Compound & Space group & System & Theory & Remark & Highest zone-center phonon frequency [cm⁻¹] & lab value \\
\hline
Ti$_{5}$Ni$_{3}$ intermetallic & P4/mmm, tetragonal & - & HSE & without LO-TO splitting & 319 & - \\
BaNH$_{11}$B$_{2}$ & Pnma, orthorhombic & - & r²SCAN & without LO-TO splitting & 3573 & - \\
magnesium cadmium oxide (MgCd$_{2}$O$_{3}$) & P$\bar{3}$m1, trigonal & - & PET-OMAD-S (machine-learned potential) & without LO-TO splitting & 490 & - \\
TiPt$_{5}$ intermetallic & Cmmm, orthorhombic & - & HSE & without LO-TO splitting & 224 & - \\
AlKGeO$_{4}$ & I$\bar{4}$, tetragonal & - & r²SCAN+D3(BJ)-ATM & without LO-TO splitting & 937 & - \\
TlCdAs$_{3}$O$_{6}$ & R3, rhombohedral & - & MACE-MPA-0 (machine-learned potential) & without LO-TO splitting & 760 & - \\
calcium aluminum tantalum oxide (Ca$_{2}$AlTaO$_{6}$) & Fm$\bar{3}$m, cubic & - & r²SCAN+D3(BJ) & without LO-TO splitting & 937 & - \\
strontium palladium oxide (Sr$_{2}$PdO$_{4}$) & Pbam, orthorhombic & - & r²SCAN & without LO-TO splitting & 568 & - \\
TeOF2 & Pca21 & - & HSE06+D3(BJ) & without LO-TO splitting & 783 & - \\
rubidium phosphide (RbP$_{3}$) & I4/mcm, tetragonal & - & GGA-PBEsol & without LO-TO splitting & 783 & - \\
zinc germanide (Zn$_{8}$Ge) & I4/mmm, tetragonal & - & GGA-PBEsol & without LO-TO splitting & 165 & - \\
yttrium germanide (Y$_{5}$Ge$_{4}$) & Cmce, orthorhombic & - & r²SCAN & without LO-TO splitting & 195 & - \\
tin silicide (SnSi$_{3}$) & P$\bar{3}$m1, trigonal & - & GGA-PBEsol & without LO-TO splitting & 466 & - \\
aluminum niobium oxide (AlNbO$_{4}$) & F$\bar{4}$3m, cubic & - & AM05 & without LO-TO splitting & 1028 & - \\
SrBaSeSO$_{8}$ & P3m1, trigonal & - & GGA-PBEsol & without LO-TO splitting & 1140 & - \\
Mo$_{2}$CuAl intermetallic & P4/mmm, tetragonal & - & GGA-PBEsol & without LO-TO splitting & 348 & - \\
lutetium scandium gold oxide (LuScAu$_{2}$O$_{6}$) & P2/m, monoclinic & (100) plane strained biaxially by +3% & r²SCAN & without LO-TO splitting & 748 & - \\
MgHgSe2 & P21/m & - & r²SCAN+rVV10 & without LO-TO splitting & 323 & - \\
InSiO$_{3}$ & P$\bar{3}$1m, trigonal & - & GGA-PBEsol & without LO-TO splitting & 849 & - \\
LaNi2As2 & I4/mmm & +0.75% biaxial strain in the (001) plane & r²SCAN & without LO-TO splitting & 233 & - \\
titanium telluride (TiTe$_{2}$) & Fd$\bar{3}$m, cubic & - & HSE & without LO-TO splitting & 266 & - \\
YGaF6 & Fm-3m & - & r²SCAN & has imaginary modes; without LO-TO splitting & 653 & - \\
calcium cadmium zinc telluride (CaCd$_{2}$Zn$_{2}$Te$_{5}$) & R3m, rhombohedral & - & PET-MAD-S 1.6 (machine-learned potential) & without LO-TO splitting & 233 & - \\
Pt$_{2}$Cs$_{4}$S$_{2}$TeSe & Cm, monoclinic & at a pressure of 6 GPa & r²SCAN & without LO-TO splitting & 334 & - \\
Sc$_{2}$FeGa$_{4}$Sn$_{2}$ intermetallic & I4/mmm, tetragonal & - & r²SCAN & without LO-TO splitting & 284 & - \\
francium yttrium selenide (FrYSe$_{2}$) & R$\bar{3}$m, rhombohedral & +1.6% axial strain along [11$\bar{2}$0] at fixed cross-section & HSE & without LO-TO splitting & 199 & - \\
Ga$_{4}$BP$_{4}$Sb & R3m, rhombohedral & - & MACE-MPA-0 (machine-learned potential) & without LO-TO splitting & 462 & - \\
Ag2In2SeS3 & C2 & +1.5% biaxial strain in the (001) plane, other dimensions held & HSE12 & without LO-TO splitting & 319 & - \\
calcium oxide (CaO) & - & - & PBEsol+D3(BJ) & without LO-TO splitting & 293 & highest zone-centre phonon 311 cm⁻¹ \\
barium copper germanide (BaCuGe$_{3}$) & I4mm, tetragonal & - & PET-OMat-S (machine-learned potential) & without LO-TO splitting & 194 & - \\
stibnite Sb$_{2}$S$_{3}$ & - & - & PBE0 & without LO-TO splitting & 363 & - \\
potassium lanthanum telluride (KLaTe$_{4}$) & P4/nbm, tetragonal & - & LDA+U & without LO-TO splitting & 174 & - \\